| Element | Atomic electron affinity (eV) |
|---|---|
| rhenium | 0.060 |
| osmium | 1.08 |
| iridium | 1.56 |
| platinum | 2.13 |